DFT results

We ran r2SCAN on BaIn6 (P4/nbm) and found that its plasma energy ħω_p is 3.58 eV, its rms Fermi velocity ⟨v_F²⟩^(1/2) is 7.21 ×10⁵ m/s, its λ × ρ_0 is 29.8 ×10⁻¹⁶ Ω m², its minimum plasma energy ħω_p is 2.40 eV, its maximum plasma frequency is 4.05 eV and its ρ_0λ along the best axis is 24.0 ×10⁻¹⁶ Ω m².
We ran LDA on CuSiO3 (Pmma) (remark: not the ground state; doubtful: the gap is so narrow that the bands may be crossed or inverted) and found that its theoretical E_g is 0.02 eV. In experiments on CuSiO3 (dehydrated dioptase, R-3), the band gap is 3.52 eV (powder, 300 K, UV-VIS reflectance).
When L12 titanium trialuminide (#221) is calculated with PET-OMAD-S (machine-learned potential), the average volume per atom is 15.4 A^3/atom.
When Sr2PtBiN (#123) is calculated with r²SCAN+rVV10, the unscreened free-electron (Drude) plasma energy is 4.82 eV, the minimum unscreened plasma energy over polarizations is 1.36 eV, the position of the lowest plasmon resonance is 7.46 eV, the onset of interband transitions is 0.51 eV and the percentage of solar radiation absorbed by an opaque slab is 52 %.
We ran r2SCAN on NdMnB4 (#55) and found that its neodymium 5d density of states at the Fermi energy per eV per neodymium atom is 0.23, its manganese 3d density of states at the Fermi energy per eV per manganese atom is 0.75 and its boron 2p density of states at the Fermi energy per eV per boron atom is 0.12.
We ran r²SCAN+U on Ra2CeNbO6 (#12) and found that its net magnetization is 0.10 μB/atom.
When HfZr2Se6 (P-3m1) is calculated with r²SCAN+rVV10, the G-modulus is 24.3 GPa, the tensile modulus is 59.1 GPa, the Poisson's ratio ν is 0.22, the ρ_calc is 6.04 g/cm^3, the B is 28.8 GPa and the universal anisotropy factor A_U is 3.4.
We ran r²SCAN with HSE06 band edges on Mg substituting for Sm in KNaSmTaO<sub>5</sub> (P4/nmm) (in the growth that favours it most) and found that its formation energy with the Fermi level at midgap is 1.28 eV.